CdMoF6 in R-3 | r2SCAN+U | average Cd Bader charge: 1.57 e | average Mo Bader charge: 2.66 e | average F Bader charge: -0.71 e
monoclinic Cu₂InScO₄ in C2/m | r²SCAN | mass per unit volume: 5.464 g/cm3 | average distance from each atom to its closest neighbor: 1.911 Å | cell parameter a: 11.66 Å | cell length b: 3.267 Å | c: 5.678 Å | β (conventional cell): 99.51 °
Li2CN2 in I4/mmm, interstitial H, in the growth that favours it most | r2SCAN with HSE06 band edges | defect formation energy at mid-gap: 2.41 eV
orthorhombic Rb₂NiCrS₄ in Fddd | r²SCAN | molecular-field ordering temperature: 226 K | asymptotic Curie temperature: -458 K | magnon band width: 252 meV
FeCo5Pt6 in Immm | r²SCAN | Fe local moment: 3.37 Bohr magnetons
cubic perovskite CsPbCl₃ | r2SCAN0 | single-crystal elastic constant C33: 57.3 GPa | single-crystal elastic constant C44: 5.5 GPa | single-crystal elastic constant C66: 5.5 GPa [experiment: C44 = 5.04 GPa (by ultrasound)]
La2GaAl7 in P-4m2 | r²SCAN | real part of the dielectric function at 633 nm: -3.9 | imaginary dielectric function ε_2(633 nm): 27
rhombohedral K₂PbSnBr₆ in R3 | HSE06 | theoretical energy gap: 2.6 eV